DFT results

MgAs2 [I4_122] | hybrid DFT (HSE06) | calculated minimum vertical gap between the valence and conduction bands: 1.49 eV | calculated band gap including spin-orbit coupling: 1.47 eV
half-Heusler ZrNiGe | hybrid DFT (HSE06) | calculated minimum vertical gap between the valence and conduction bands: 1.43 eV | calculated band gap including spin-orbit coupling: 0.81 eV
hexagonal gallium mononitride, with r2SCAN cell and atomic positions | CAM-B3LYP | calculated minimum vertical gap between the valence and conduction bands: 6.23 eV; vs lab value: band gap 3.4 eV (wurtzite, optical)
CoMoO4Cl [P4/nmm] | hybrid DFT (HSE06) | calculated minimum vertical gap between the valence and conduction bands: 2.88 eV
CsTmO2 [R-3m] | hybrid DFT (HSE06) (remark: 4f levels left out) | calculated minimum vertical gap between the valence and conduction bands: 4.12 eV
KTlRuF6 [I-4m2] | hybrid DFT (HSE06) | calculated minimum vertical gap between the valence and conduction bands: 2.57 eV
CdInAsS [R3m] | hybrid DFT (HSE06) | calculated minimum vertical gap between the valence and conduction bands: 0.89 eV
GaCrMo2O8 [Immm] | DFT (r2SCAN) | calculated minimum vertical gap between the valence and conduction bands: 0.80 eV
reedmergnerite (NaSi3BO8) | hybrid DFT (HSE06) | calculated minimum vertical gap between the valence and conduction bands: 7.39 eV
BiSb2S5 [Ama2] | r2SCAN+rVV10 | calculated minimum vertical gap between the valence and conduction bands: 1.30 eV
LiTl2Np3O12 [R-3m] | hybrid DFT (HSE06) | calculated minimum vertical gap between the valence and conduction bands: 2.60 eV | calculated band gap including spin-orbit coupling: 2.16 eV | calculated minimum direct band gap with spin-orbit coupling: 2.18 eV
KAsTeO6 [P312] | hybrid DFT (HSE06) | calculated minimum vertical gap between the valence and conduction bands: 5.11 eV | calculated band gap including spin-orbit coupling: 4.92 eV | calculated minimum direct band gap with spin-orbit coupling: 5.11 eV
Os2Ge3 [P-4c2] | hybrid DFT (HSE06) | calculated minimum vertical gap between the valence and conduction bands: 1.37 eV | calculated band gap including spin-orbit coupling: 1.29 eV
Be2SiC2 [P6_3cm] | hybrid DFT (HSE06) | calculated minimum vertical gap between the valence and conduction bands: 3.94 eV
NaCuPuS3 [Cmcm] | hybrid DFT (HSE06) | calculated minimum vertical gap between the valence and conduction bands: 1.43 eV
La2TiO5 [Pnma] | hybrid DFT (HSE06) | calculated minimum vertical gap between the valence and conduction bands: 5.26 eV | calculated band gap including spin-orbit coupling: 5.12 eV
copper divanadate [Fdd2] | hybrid DFT (HSE06) | calculated minimum vertical gap between the valence and conduction bands: 3.50 eV
Sc3TeCl7 [P3m1] | hybrid DFT (HSE06) | calculated minimum vertical gap between the valence and conduction bands: 3.22 eV | calculated band gap including spin-orbit coupling: 3.01 eV | calculated minimum direct band gap with spin-orbit coupling: 3.03 eV
La2GeI2 [P-3m1] | hybrid DFT (HSE06) | calculated minimum vertical gap between the valence and conduction bands: 0.74 eV | calculated band gap including spin-orbit coupling: 0.55 eV | calculated minimum direct band gap with spin-orbit coupling: 0.72 eV
La7Ga16WO36 [Cm] | hybrid DFT (HSE06) | calculated minimum vertical gap between the valence and conduction bands: 1.85 eV
RaCu3O4 [Cmmm] | hybrid DFT (HSE06) | calculated minimum vertical gap between the valence and conduction bands: 2.97 eV | calculated band gap including spin-orbit coupling: 2.78 eV
Ba4SbAsCl2 [P2/m] | r2SCAN+rVV10 | calculated minimum vertical gap between the valence and conduction bands: 1.01 eV | calculated band gap including spin-orbit coupling: 0.93 eV
Be3AlN3 [P6_3/mmc] | hybrid DFT (HSE06) | calculated minimum vertical gap between the valence and conduction bands: 6.89 eV
LaSiAs3 [Pna2_1] | DFT (r2SCAN) | calculated minimum vertical gap between the valence and conduction bands: 0.50 eV